Simulation summary

## K$_{4}$BaGe$_{3}$O$_{9}$ (C2)
r²SCAN results
cell volume per atom: 17.3 Å³/atom
expt.: volume 17.34 Å³/atom (diffraction)